Benchmark for alpha-GeTe (R3m)

Shear modulus
- expt.: 20 GPa (resonant ultrasound spectroscopy at room temperature)
- expt.: 23.4 GPa (ultrasonic pulse-echo time of flight)
- calculated, MACE-MPA-0 (machine-learned potential): 14.93 GPa
- calculated, optB88-vdW: 23.13 GPa
- calculated, RPBE: 17.78 GPa
- calculated, PET-OMAD-S (machine-learned potential): 27.52 GPa
- calculated, rVV10: 21.29 GPa
- calculated, r²SCAN: 24 GPa
- calculated, LDA: 35.57 GPa
- calculated, r²SCAN+rVV10: 29 GPa
- calculated, PET-MAD-S 1.6 (machine-learned potential): 24.31 GPa
- calculated, PW91: 23.76 GPa
- calculated, GGA-PBE: 23.98 GPa
- calculated, HSE: 27 GPa
- calculated, vdW-DF-cx: 37.85 GPa
- calculated, GGA-PBEsol: 33.41 GPa

Formation energy
- expt.: -32.64 kJ/mol, or -0.16912 eV/atom (formation enthalpy, 298 K)
- calculated, the RPA on formation and cohesion (on PBEsol's orbitals): -0.04 eV/atom
- calculated, r²SCAN: -0.031 eV/atom
- calculated, HSEsol: -0.06 eV/atom
- calculated, r²SCAN+rVV10, corrected for spin-orbit coupling: -0.038 eV/atom
- calculated, PBE0: -0.046 eV/atom
- calculated, LDA: -0.089 eV/atom
- calculated, OFR2: -0.05 eV/atom
- calculated, vdW-DF-cx: -0.104 eV/atom
- calculated, r²SCAN+rVV10: -0.045 eV/atom
- calculated, GGA-PBEsol: -0.105 eV/atom
- calculated, rVV10: -0.126 eV/atom
- calculated, r²SCAN0: 0.001 eV/atom
- calculated, PET-OMAD-S (machine-learned potential): -0.102 eV/atom
- calculated, MS2: -0.06 eV/atom

Bulk modulus
- expt.: 36.7 GPa (resonant ultrasound spectroscopy at room temperature)
- calculated, PW91: 33.32 GPa
- calculated, r²SCAN+rVV10: 37 GPa
- calculated, GGA-PBE: 32.95 GPa
- calculated, HSE: 35 GPa
- calculated, optB88-vdW: 34.43 GPa
- calculated, LDA: 47.53 GPa
- calculated, MACE-MPA-0 (machine-learned potential): 30.95 GPa
- calculated, r²SCAN: 32 GPa
- calculated, WC: 54.52 GPa
- calculated, PET-MAD-S 1.6 (machine-learned potential): 31.01 GPa
- calculated, GGA-PBEsol: 44.23 GPa
- calculated, PET-OMat-S (machine-learned potential): 29.27 GPa
- calculated, RPBE: 23.92 GPa
- calculated, PET-OMAD-S (machine-learned potential): 40.05 GPa

Poisson's ratio
- expt.: 0.25 (rhombohedral, ceramic, 300 K, derived from ultrasonic sound velocities)
- calculated, r²SCAN: 0.197
- calculated, vdW-DF-cx: 0.219
- calculated, RPBE: 0.197
- calculated, optB88-vdW: 0.226
- calculated, PET-OMAD-S (machine-learned potential): 0.221
- calculated, PW91: 0.212
- calculated, LDA: 0.198
- calculated, rVV10: 0.237
- calculated, GGA-PBE: 0.204
- calculated, r²SCAN+rVV10: 0.193
- calculated, GGA-PBEsol: 0.198
- calculated, PET-MAD-S 1.6 (machine-learned potential): 0.189
- calculated, PET-OMat-S (machine-learned potential): 0.228
- calculated, MACE-MPA-0 (machine-learned potential): 0.292

Heat capacity at 300 K
- expt.: 52.51 J/(mol K) (heat capacity, 298 K)
- calculated, PBEsol, quasi-harmonic to first order, at constant pressure, with the electrons' part, if any: 49.4 J/(K mol GeTe)
- calculated, PET-OMAD-S (machine-learned potential): 49.22 J/(K mol GeTe)
- calculated, GGA-PBEsol: 49.44 J/(K mol GeTe)
- calculated, r²SCAN+rVV10: 49.4 J/(K mol GeTe)
- calculated, r²SCAN+rVV10, quasi-harmonic to first order, at constant pressure, with the electrons' part, if any: 49.2 J/(K mol GeTe)

Thermal expansion at 300 K
- expt.: 23 10⁻⁶/K (298 K)
- calculated, r²SCAN+rVV10: 14.1 10⁻⁶/K
- calculated, GGA-PBEsol: 13.55 10⁻⁶/K
- calculated, PBEsol, quasi-harmonic to first order: 12.5 10⁻⁶/K
- calculated, PET-OMAD-S (machine-learned potential): 11.94 10⁻⁶/K
- calculated, r²SCAN+rVV10, quasi-harmonic to first order: 13.9 10⁻⁶/K